Cd2Fe3Si in R-3m, no. 166, +2.4% biaxial strain in the (0001) plane, other dimensions held by r2SCAN (remark: without LO-TO splitting) → highest zone-center phonon 390 cm-1
SnGeSeTe in R3m, no. 160 by PBEsol (remark: without LO-TO splitting) → highest zone-center phonon 165 cm-1
Cs2BiOF5 in I4mm, no. 107, on the lattice of Cs2SbOF5 by r2SCAN (remark: without LO-TO splitting) → highest zone-center phonon 685 cm-1
MgZr2Rh in P4mm, no. 99, at 4.5 GPa by r2SCAN (remark: without LO-TO splitting) → highest zone-center phonon 305 cm-1
gold(I) cyanide in R3m, no. 160 by rVV10 (remark: without LO-TO splitting) → highest zone-center phonon 2173 cm-1 [lab value: AuCN (P6mm): highest zone-centre phonon = 2236 cm⁻¹ (powder, infrared spectroscopy)]
6R-lead iodide by r2SCAN+rVV10 (remark: without LO-TO splitting) → highest zone-center phonon 114 cm-1 [lab value: PbI2 (layered hexagonal, P-3m1): highest zone-centre phonon = 94.1 cm⁻¹ (film, 300 K, Raman)]
Nb3MoS8 in R3m, no. 160, -1.5% biaxial strain in the (0001) plane by rVV10 (remark: without LO-TO splitting) → highest zone-center phonon 377 cm-1
SrSi7P10 in P1, no. 1 by r2SCAN (remark: without LO-TO splitting) → highest zone-center phonon 523 cm-1
HgZn2SeTe2 in Imm2, no. 44, +1% uniaxial strain along [010] by r2SCAN (remark: without LO-TO splitting) → highest zone-center phonon 192 cm-1
MgCd3O4 in P-43m, +1.5% uniaxial strain along [110] by r2SCAN (remark: without LO-TO splitting) → highest zone-center phonon 503 cm-1
Co2NiGe2 in R3m, no. 160, -1.6% uniaxial strain along [11-20] by SevenNet-l3i5 (machine-learned potential) (remark: without LO-TO splitting) → highest zone-center phonon 269 cm-1
orthorhombic SrSnO3 in Pnma by r2SCAN (remark: without LO-TO splitting) → highest zone-center phonon 751 cm-1